Calculated properties

BiMnPaO₆ (P312)
functional: r2SCAN+U
Mn-projected spin moment magnitude from a calculation with spin-orbit coupling: 2.62 μB

C₁₈H₁₆BrNO₄ (P2₁)
functional: r2SCAN+rVV10
VB1–VB2 splitting: 0.00 eV

Rb₂NaCmBr₆ (Fm3̄m)
functional: r2SCAN+rVV10
n-type DOS effective mass: 16 mₑ
effective density of states in the conduction band at 300 K: 1.7e+21 per cm³
splitting between the lowest CB and the next like-spin CB: 0.13 eV
energy separation to the opposite-spin conduction band minimum: 0.86 eV
hole effective mass mh*: 2.6 mₑ
effective hole mass for density of states calculations: 4.7 mₑ

ScMgPdPt (P4mm)
functional: r2SCAN
mean ε2 over 800–2500 nm (interband only, no Drude term): 25

Ca₂InRuO₆ (P2₁/c)
functional: r2SCAN shifted to the HSE06 gap
calculated energy difference ΔE (absorption onset minus band gap): 0.32 eV
optical absorption edge at 10 μm⁻¹ (direct transitions only): 2.99 eV
direct absorption coefficient at 589 nm: 0.00 per μm
ideal PCE at 0.5 μm absorber thickness (direct transitions only): 7.2 %

zinc blende boron monophosphide (F4̄3m), (100) surface
functional: r2SCAN
remark: may be polar
γ_surf: 2.43 J m⁻²

K4Li2AlGaP4 (I222), -1.5% biaxial strain in the (001) plane
functional: PBEsol
mean atomic volume: 22.2 Å3/atom

F-43m InP(110) on F-43m CdS(110)
functional: r2SCAN+rVV10
separation work: 1.40 J m⁻²
d_min (film–substrate): 2.52 Å
interface dipole: -0.205 eV

Sr₂CaCu₂O₄Cl₂ (I4/mmm)
functional: r2SCAN
total magnetic moment per atom: 0.00 Bohr magnetons per atom

YScCr2B8 (P2/m)
functional: r2SCAN
electric field gradient Vzz at Y: -2.89 ×10²¹ V/m²
(Vxx − Vyy)/Vzz at the Y site: 0.74
electric field gradient Vzz at Sc: -1.47 ×10²¹ V/m²
(Vxx − Vyy)/Vzz at the Sc site: 0.42
magnitude of the Sc quadrupole coupling constant: 7.83 MHz
highest Sc NQR frequency: 1.65 MHz

YAu₂ZnGa₂ (P3̄m1)
functional: r2SCAN
Fermi-level density of states g(EF) in the presence of SOC: 0.42 per eV per atom

Ni₂Mo₃O₈ (P6₃mc)
functional: PBEsol
mean atomic volume: 10.6 Å3/atom

LiUN2 (I41/amd)
functional: r2SCAN
√⟨u²⟩ per Cartesian component for Li at 0 K: 0.091 Å
√⟨u²⟩ per Cartesian component for U at 0 K: 0.025 Å
√⟨u²⟩ per Cartesian component for N at 0 K: 0.060 Å

KBe₂(BO₃)F₂ (potassium beryllium fluoroborate) (R3̄c)
functional: r2SCAN
bulk modulus K: 54 GPa
experiment: bulk modulus = 31 GPa (synchrotron powder XRD to 10.2 GPa)

C18H12CuKN2O2 (P-1), (010) surface, ending in H over H (out of CH), half a plane of H, C, half a plane of C, C (out of C2H), half a plane of C, half a plane of C, H, CH (out of C2H), half a plane of C, H, N, half a plane of H, C (out of CH), H, 2 C, C and H, from the bulk band edges
functional: r2SCAN+rVV10
surface ionization potential (IP): 3.66 eV

Na₂Li₂SnO₄ (C2/m), [100] axis strained uniaxially by +3%
functional: PBEsol
lowest optical phonon frequency at Γ (imaginary shown as negative): 140.5 cm-1
average high-frequency dielectric constant: 3.200
static refractive index n(0) averaged over directions: 1.789

Y₂CoIr₃P₄ (P4̄m2)
functional: r2SCAN
Drude plasma frequency: 3.03 eV
vF,rms: 3.60 ×10⁵ m/s
figure of merit ρ0λ: 22.3 ×10⁻¹⁶ Ω m²
lowest Drude plasma frequency: 2.45 eV
largest intraband plasma frequency: 3.29 eV
ρ0λ along the best axis: 19.7 ×10⁻¹⁶ Ω m²

Li₂CuFeO₄ (P2/m)
functional: r2SCAN+U
ΔE_hull: 25 meV per atom
calculated density: 4.62 g/cc

Mn3Pt (Pm-3m), Co substituting for Mn, 1 in 24
functional: r2SCAN
near-Fermi-level density of states (DOS, window half-width ≈ 0.4 eV): 1.009 states/eV per atom
electron spin polarization in an energy window around EF: 10.78 %
maximum local spin moment: 3.459 μB

SrCu2Si2 (I4/mmm)
functional: r2SCANh
total magnetic moment per atom: 0.00 Bohr magnetons per atom

Li₄MnNbW₂O₁₂ (P1)
functional: r2SCAN+U
mean Li Bader volume: 3.0 Å^3
mean Mn Bader volume: 8.0 Å^3
mean Nb Bader volume: 9.1 Å^3
mean W Bader volume: 8.7 Å^3
mean O Bader volume: 13.1 Å^3

Sr2MgBi2 (Cmc21)
functional: r2SCAN+rVV10
formation energy: -0.97 eV atom⁻¹

Mn2VSe6 (C2/m)
functional: r2SCAN+rVV10
bulk modulus K: 36 GPa

F-43m CdTe(110) on P42/nmc HgI2(001)
functional: r2SCAN+rVV10 with HSE06 band edges
valence band offset ΔEv (positive if lower in HgI₂): 0.946 eV
conduction band offset ΔEc (positive if lower in HgI₂): 0.468 eV

Ag4Hg3Sn2Se9 (P1)
functional: HSE06
calculated band gap Eg: 1.00 eV

Bi(BF₄)₃ (P6₃/m), Hᵢ, at the allowed chemical potentials that minimize its formation energy
functional: r2SCAN with HSE06 band edges
energy of formation for net charge +1 with the electron chemical potential at the VBM: -3.68 eV
energy of formation for net charge 0 with the electron chemical potential at the VBM: 1.51 eV
energy of formation for net charge -1 with the electron chemical potential at the VBM: 7.44 eV

rhombohedral Bi (R-3m), holes
functional: r2SCAN + spin-orbit coupling
remark: The undoped crystal's own electrons and holes change the coefficient by 10 μV/K or more up to 10¹⁹ per cm³ at 300 K, up to 10²⁰ at 600 K and up to 10²⁰ at 900 K, and the second set's often at heavier doping and lower temperature too. Those values, of which some even have their sign reversed, hang on the overlap, and on giving electrons and holes the same relaxation time. r2SCAN can close a real gap. HSE06 gives these bands no gap
absolute Seebeck coefficient S(T = 300 K) at doping level N = 1e+18 cm⁻³: -74 uV/K
absolute Seebeck coefficient S(T = 300 K) at doping level N = 1e+19 cm⁻³: -3 uV/K
absolute Seebeck coefficient S(T = 300 K) at doping level N = 1e+20 cm⁻³: 171 uV/K
absolute Seebeck coefficient S(T = 300 K) at doping level N = 1e+21 cm⁻³: 78 uV/K

Rb₃Pr₃P₄S₁₆ (P1̄), Rbᵢ
functional: DD-RSH-CAM
remark: further charges may be stable; 4f levels left out
donor level (+/0) above Ev: 3.74 eV
donor level (+/0) below Ec: 0.41 eV

Ti4Zn2CN (P-3m1)
functional: r2SCAN
3d-projected electron count per Ti site in the occupied bands: 2.8
Ti 3d-band center vs. EF (occupied states): -2.19 eV
3d-projected electron count per Zn site in the occupied bands: 9.9
Zn 3d-band center vs. EF (occupied states): -6.88 eV
2p-projected electron count per C site in the occupied bands: 3.4
C 2p-band center vs. EF (occupied states): -3.46 eV

Ru₆AlSi₅ (Immm), (011) surface, terminated by a half layer of Ru, with Si, Ru and Al beneath
functional: r2SCAN
workfunction: 4.32 eV

Cu₄Zn₄Ga (I4/mmm)
functional: r2SCAN
mean ε2 over 800–2500 nm (interband only, no Drude term): 17

Ca8Ag2Au (C2/m)
functional: r2SCAN
shortest Ca–Au bond length: 2.90 Å
shortest Ca–Ag bond length: 3.09 Å